Q: What does a hybrid's calculation of manganese's light (HSE06 ΔSCF on r2SCAN+U's structure, scaled to measurement) give for sinhalite (MgAlO(BO$_{3}$))?
A: The E$_{em}$(Mn²⁺) is 1.65 eV.

Q: What does a hybrid's calculation of manganese's light (HSE06 ΔSCF on r2SCAN+U's structure, scaled to measurement) give for orthorhombic barium magnesium oxide (BaMg$_{2}$O$_{3}$) (space group Immm, no. 71)?
A: The E$_{em}$(Mn²⁺) is 1.605 eV.

Q: What does a hybrid's calculation of manganese's light (HSE06 ΔSCF on r2SCAN+U's structure, scaled to measurement) give for diopside (CaMgSi2O6) (space group C2/c)?
A: The E$_{em}$(Mn²⁺) is 1.79 eV.

Task: estimate the a hybrid's calculation of manganese's light (HSE06 ΔSCF on r2SCAN+U's structure, scaled to measurement) result for triclinic LiMg$_{4}$Sc(PO$_{4}$)$_{4}$ (space group P$\bar{1}$, no. 2).
Answer: E$_{em}$(Mn²⁺) 1.623 eV